Computed values

1. IrRhSrGe2 [I-4m2, No. 119]: HSE06 formation energy per atom -0.85 eV/atom
2. NaTlS2 [R-3m], at 300 K: r2SCAN lattice thermal conductivity κL of an individual 100 nm crystallite along the a axis 1.5 W/m·K, intragranular κ_lat along the b axis (grain size 100 nm) 1.5 W/m·K, intragranular κ_lat along the c axis (grain size 100 nm) 0.73 W/m·K
3. Ir2MnMo [P4/mmm, No. 123], neutral molybdenum on the manganese site (Mo_{Mn}), 32-atom cell, from the pure elements: r²SCAN-L (remark: doubtful: it includes the strain energy of another functional's geometry) energy of formation 0.47 eV
4. Sn2CuO3 [P4mm, No. 99], on the lattice of CdSn2O3: rev-vdW-DF2 mean density of states in a window of roughly ±0.4 eV centred on EF 0.378 states/eV per atom
5. BaAl2O7B2 [R32, No. 155], interstitial hydrogen atom (H_{i}), in the growth that favours it most: r²SCAN with HSE06 band edges defect formation energy E^f for a mid-gap Fermi level 0.99 eV
6. NpMnPbO5 [P-1, No. 2]: r²SCAN+U zz component of the Pb electric-field-gradient tensor in its principal axis system -18.9 ×10²¹ V/m², EFG asymmetry (Pb) 0.58, zz component of the Mn electric-field-gradient tensor in its principal axis system -3.00 ×10²¹ V/m², EFG asymmetry (Mn) 0.78, absolute value of eQV_zz/h at the manganese nucleus 24.0 MHz, highest ν_NQR(Mn) 6.57 MHz
7. tetragonal strontium nickel molybdate, (101) facet: r²SCAN+U H adsorption energy at an anion site -0.72 eV
8. InMg15 [P-6m2, No. 187]: r2SCAN ρλ along the worst axis 13.9 ×10⁻¹⁶ Ω m²
9. RuMnZrHf [P4mm, No. 99]: r2SCAN zz component of the Hf electric-field-gradient tensor in its principal axis system -0.32 ×10²¹ V/m², EFG asymmetry (Hf) 0.00, absolute value of eQV_zz/h at the hafnium nucleus 26.0 MHz, highest ν_NQR(Hf) 5.58 MHz, zz component of the Zr electric-field-gradient tensor in its principal axis system -1.10 ×10²¹ V/m², EFG asymmetry (Zr) 0.00
10. C4H12Br6O4Ta2 [P-1, No. 2], at 0.5 GPa: rVV10 lowest optical-branch frequency at the BZ center (negative for an imaginary mode) 29.52 1/cm
11. WRb3O3F3 [R3, No. 146]: r2SCAN E_coh with spin-orbit coupling 4.84 eV/atom
12. CaAg2InCl8 [P2/m]: r²SCAN+rVV10 electron effective mass along the b axis 2.0 m_0, effective electron mass at 20° to the a* axis 39 m_0
13. Sc4Pt3GeO14 [R-3m, No. 166]: r2SCAN formation energy per atom -2.30 eV/atom
14. NiTi6C4 [Cmcm, No. 63]: r2SCAN reflectance dip wavelength 610 nm, R at the reflectance dip 44 %
15. GaCuBaF6 [C2, No. 5], free carriers (electrons): HSE06 + SOC Seebeck coefficient S at T = 900 K and doping concentration 1e+18 cm⁻³ -570 μV K⁻¹, Seebeck coefficient S at T = 900 K and doping concentration 1e+19 cm⁻³ -373 μV K⁻¹, Seebeck coefficient S at T = 900 K and doping concentration 1e+20 cm⁻³ -186 μV K⁻¹
16. Y2AsO [Pmmn, No. 59]: r2SCAN Y 4d PDOS per atom integrated over occupied states 1.8, occupied Y 4d band center relative to the Fermi level -3.43 eV, As 4s PDOS per atom integrated over occupied states 1.5, occupied As 4s band center relative to the Fermi level -11.14 eV, As 4p PDOS per atom integrated over occupied states 4.0, occupied As 4p band center relative to the Fermi level -3.09 eV
17. La2Mo2O9 [P1]: r²SCAN+rVV10 net magnetic moment μ 0.00 μ_B/atom
18. LuTlTe2 [R-3m, No. 166]: r²SCAN+rVV10 mean force-constant self-term for Tl 25 N/m, mean force-constant self-term for Lu 96 N/m, mean force-constant self-term for Te 77 N/m
19. EuCaCs2Sb2 [P-4m2, No. 115]: HSE06 calculated direct band gap 2.01 eV, calculated Eg (with SOC) 1.72 eV
20. La6SiP2S3 [C2/m]: r²SCAN+rVV10 bare Drude plasma energy 3.63 eV, minimum unscreened ħω_p over polarizations 3.56 eV, energy of the lowest-lying plasmon 12.00 eV, solar absorptance of an opaque sample 66 %, luminous transmittance of a 10 nm thick film 62 %, hyperbolic bandwidth 0.00 eV
21. Li3CuI4 [I-42m]: r²SCAN+rVV10 hull distance 20 meV atom⁻¹, cohesive energy per atom 2.90 eV/atom, mass per unit volume 4.03 g cm⁻³, DFT+SOC formation energy -1.037 eV/atom
22. AlInCu2S4 [I-42m, No. 121], p-type conduction: r²SCAN + SOC (remark: The undoped crystal's own electrons and holes change the coefficient by 10 μV/K or more up to 10¹⁸ per cm³ at 900 K, and the second set's often at heavier doping and lower temperature too. Those values hang on the gap, and on giving electrons and holes the same relaxation time. r2SCAN usually makes a gap too narrow. HSE06 gives these bands a gap of 1.75 eV) peak relaxation-time-normalized power factor at 300 K 14 ×10¹⁰ W/(m K² s), peak relaxation-time-normalized power factor at 600 K 44 ×10¹⁰ W/(m K² s), peak relaxation-time-normalized power factor at 900 K 66 ×10¹⁰ W/(m K² s)
23. GeNb2Te4 [P2_1/c, No. 14], niobium monovacancy (V_{Nb}), site 4e at 0.14 0.71 0.75: r²SCAN+rVV10 with HSE06 band edges (remark: further charges may be stable) acceptor level (−/0) above Ev 0.03 eV, acceptor level (−/0) below Ec 0.21 eV
24. CaGeO3 wollastonite [P-1]: Boltzmann equation in r²SCAN coherence fraction κC/(κP + κC) at 300 K from r2SCAN BTE calculations 21.44 %, κL,max/κL,min at 300 K (r2SCAN, BTE) 1.37, minimum over directions of the r2SCAN lattice thermal conductivity (LTC) at 300 K 2.30 W/m·K, mean phonon Γ/ω at 300 K (r2SCAN BTE) 3.94 %, r2SCAN BTE lattice thermal conductivity at 300 K, averaged over x, y and z 2.70 W/m·K
25. FeKBr3 [Pnma, No. 62]: r²SCAN+U+rVV10 rms atomic displacement of potassium per Cartesian direction at 298 K 0.155 Å, rms atomic displacement of iron per Cartesian direction at 298 K 0.125 Å, rms atomic displacement of bromine per Cartesian direction at 298 K 0.128 Å
26. SnCs2Cl2I2 [I4/mmm, No. 139]: PBEsol (remark: without LO-TO splitting) top zone-centre optical mode 112 1/cm
27. W12Po2Se11S11 [P3, No. 143]: r²SCAN+D4 net magnetic moment μ 0.00 μ_B/atom
28. ZnNiY2Si2 [Pmm2, No. 25]: r2SCAN atomic volume 18.9 Å3/atom
29. PaNCl [Pmmn, No. 59]: r²SCAN+rVV10 b-axis hole effective mass 1.8 m_0, a-axis hole effective mass 15 m_0, effective hole mass along the crystallographic c axis 48 m_0
30. cubic cesium lead trifluoride [Pm-3m, No. 221]: r2SCAN (remark: has imaginary modes) ε∞ 2.84, refractive index 1.69, birefringence magnitude 0.000, reflectivity below the band gap 0.065, electronic polarizability 10.2 Å³ per formula unit, highest longitudinal-optic (LO) polar mode frequency 350 1/cm; vs experiment: refractive index = 1.599 (powder, at 589 nm, grain immersion)
31. filled beta-Mn-type Pt2Mo3N: r2SCAN absolute value of eQV_zz/h at the nitrogen nucleus 0.320 MHz, highest ν_NQR(N) 0.240 MHz
32. Fe2Pd3Au3 [Pmmm]: r2SCAN Fermi-level DOS including spin-orbit effects 0.37 per eV per atom